First-principles data

titanium tetrabromide (TiBr4) (space group No. 205) / HSEsol / lattice constant a: 11.498 angstrom; vs expt.: a = 11.3 Å (cubic, X-ray diffraction)
Ni15PdAl4 (space group No. 123) / DFT (r2SCAN) / crystallographic density Dx: 8.17 g/cm³ / decomposition energy (negative if stable): 39 meV per atom / E_coh: 4.73 eV atom⁻¹ / electronic density of states at the Fermi level N(EF): 0.63 per eV per atom
BaYb2Se4 (space group No. 62) / hybrid DFT (HSE06) / maximum absolute site-projected moment within Yb spheres: 0.96 μB
(O2)Zn2F6 (space group No. 13) / r2SCAN+rVV10 / Vzz at the Zn nucleus: 1.80 ×10²¹ V/m² / zinc electric field gradient (EFG) asymmetry parameter: 0.97 / absolute value of the nuclear quadrupole coupling constant of zinc: 5.30 MHz / max. NQR freq. (Zn): 1.41 MHz / Vzz at the O nucleus: -15.0 ×10²¹ V/m² / oxygen electric field gradient (EFG) asymmetry parameter: 0.37
Ca2CuF8 (space group C2/m), (010) surface, ending in 2 F over Ca2CuF4 / DFT (r2SCAN) / isotropic surface stress f (tensile positive): 0.6 N/m
a-In0.57Zn0.29Al0.14Ox / r2SCAN+rVV10 (remark: a learned potential made the glass; this method failed its lab check; its conductivities tend to be low) / thermal conductivity (Allen-Feldman, 300 K): 0.785 W/mK / thermal diffusivity coefficient at 300 K: 0.306 mm²/s
Ca2MgO3 (space group No. 164) / SG4 / volume: 12.2 A^3/atom
half-Heusler yttrium platinum antimonide / DFT (r2SCAN) / decomposition energy for release of solid Sb: 1.37 eV per Sb atom
β-bismuth niobate, substitutional Au impurity at the Nb site (site 1 of 2), 1/4 substitution / optB88-vdW / calculated maximum gap around the Fermi energy: 0.933 eV / calculated energy separation between the highest filled and lowest empty states: 0.750 eV; vs expt.: BiNbO4 (P-1): optical gap 3.36 eV (at an unstated temperature, by diffuse reflectance, on a polycrystal)
KNa2YSi6O15 (space group No. 74), substitutional F impurity at the O site, crystallographic position 16j, x/a = 0.19, y/b = 0.09, z/c = 0.08 / r2SCAN with HSE06 band edges / E(+1/−1) - E_VBM: 5.26 eV / E_CBM - E(+1/−1): 1.45 eV
La2Pt4GaGe3 (space group No. 115) / DFT (r2SCAN) / plasma frequency: 4.15 eV / rms band velocity at the Fermi level: 5.06 ×10⁵ m/s / product of electrical resistivity ρ and carrier mean free path λ: 15.3 ×10⁻¹⁶ Ω m² / minimum plasma frequency: 2.10 eV / maximum plasma energy ħω_p: 4.86 eV / figure of merit ρλ along the optimal transport axis: 11.2 ×10⁻¹⁶ Ω m²
Rb2B10O14(OH)4·H2O (space group P-1) / r2SCAN shifted to the HSE06 gap / lowest photon energy with direct absorption coefficient α_dir ≥ 1 μm⁻¹: 8.21 eV / calculated onset–gap separation (E_onset − E_gap): 0.48 eV / lowest photon energy with direct absorption coefficient α_dir ≥ 10 μm⁻¹: 8.75 eV / direct optical absorption coefficient α at λ = 589 nm: 0.00 per μm / η_max of an ideal 0.5 μm thick solar cell (direct transitions only): 0.0 %
TaSe2Br2 (space group No. 2) / r2SCAN+rVV10 / volume: 26.0 A^3/atom
In2PAs (space group No. 156), neutral As vacancy (site 1 of 4), 48-atom cell, chemical potentials of the pure elements / DFT (r2SCAN) (remark: doubtful) / defect formation enthalpy ΔHf: 2.85 eV
scandium niobate (ScNbO4) (space group No. 12) / DFT (r2SCAN) / ωLO,max: 997 cm-1
Al2GeO4F2 (space group Pnma) / r2SCAN shifted to the HSE06 gap / static index of refraction (electronic only): 1.62 / ion-clamped dielectric constant: 2.63 / refractive index at 589 nm: 1.63 / birefringence in the long-wavelength limit: 0.005 / birefringence value (Δn) at λ = 589 nm: 0.004 / Abbe number (νd): 79